Calculated properties

CsLi2Br3 (space group #71)
functional: r2SCAN+rVV10
ΔE_hull: 4 meV/atom
cohesive energy per atom: 3.25 eV atom⁻¹
D_calc: 3.78 g cm⁻³

FeSbO4 (space group I41md)
functional: HSE06 hybrid DFT
net spin moment: 0.00 μ_B/atom

CsK2PdF5 (space group #127)
functional: r2SCAN meta-GGA
largest phonon frequency in the Brillouin zone: 571 cm-1
ω_LO,max at Γ: 570 cm-1
⟨ω_ph⟩: 195 cm-1
T_D derived from the average phonon frequency: 374 K
widest gap in the phonon density of states: 216 cm-1
ZPE: 36.3 meV/atom

MgPt5Si (space group #123)
functional: Eliashberg theory (on r2SCAN's linear response, with PBEsol's spin-orbit correction)
Sommerfeld coefficient γ (r2SCAN, SOC-corrected where applicable): 12.62 mJ/(mol K²)
T_c (anisotropic Eliashberg, r2SCAN, any SOC correction included): 0.0 K
electron-phonon interaction constant λ: 0.34
superconducting T_c within the isotropic approximation to Eliashberg theory: 0.0 K
product λ⟨ω²⟩ of EPC constant and mean square phonon frequency in r2SCAN, with any SOC correction: 88 meV²
Allen-Dynes logarithmic average frequency ω_ln (r2SCAN, any SOC correction included): 12.4 meV

manganese monoboride (MnB) (space group #63)
functional: PBEsol+SOC
net spin moment: 0.83 μ_B/atom
measured: saturation moment per atom 0.77 μB (10 K, vibrating-sample magnetometry)

ordered SrTe0.5S0.5 (space group #123)
functional: r2SCAN+rVV10
principal component of the electric field gradient at the tellurium site: 0.141 ×10²¹ V/m²
η_Q(Te): 0.00
principal component of the electric field gradient at the sulfur site: 0.00 ×10²¹ V/m²

InMo3Se4 (space group #2)
functional: r2SCAN meta-GGA
net spin moment: 0.00 μ_B/atom

BaIn2AgZn (space group I4mm)
functional: optPBE-vdW
average volume per atom: 27.2 Å3/atom

Zr5O2 (space group C2/c)
functional: r2SCAN meta-GGA
ρλ along the worst axis: 47.1 ×10⁻¹⁶ Ω m²

HfSnS4 (space group Pmc21), sheet, 3 layers
functional: r2SCAN+D3(BJ)
cleavage energy E_cl: 0.31 J/m2

C17H11Cl6NO4 (space group #2)
functional: r2SCAN+rVV10
average Bader volume of C: 8.0 Å^3
average Bader volume of H: 6.4 Å^3
average Bader volume of O: 15.8 Å^3
average Bader volume of N: 11.2 Å^3
average Bader volume of Cl: 29.7 Å^3

C12H12HoNaO12 (021) surface (space group #20), outermost layer HO (out of CHO2), subsurface O, a half-occupied layer of O, CO (out of CHO2) and C2H2
functional: r2SCAN+rVV10
remark: 4f levels left out
energy of occupied surface states above the valence band maximum: 1.55 eV
isotropic part of the surface stress tensor (positive for tension): 0.0 N/m

monoclinic Gd3BiO3 (100) contacted by monoclinic Pt3Si (10-1)
functional: r2SCAN+rVV10 with HSE06 band edges
remark: this method failed a lab check: a barrier's change between two metals on one substrate; 4f levels left out
n-type Schottky barrier: 0.99 eV
p-type Schottky barrier: -0.37 eV

Sr4SiAs4 (space group P42/nmc)
functional: r2SCAN+rVV10 shifted to the HSE06 gap
ordinary refractive index at 589 nm: 3.48
c-axis refractive index at 589 nm: 3.41

NaSrAs (space group #62)
functional: r2SCAN+rVV10
m*_h,b: 0.34 m_0
effective hole mass parallel to a: 1.3 m_0
m*_h,∥c: 2.8 m_0

Nb21S8 (space group #87)
functional: r2SCAN meta-GGA
remark: without LO-TO splitting
top zone-centre optical mode: 416 cm-1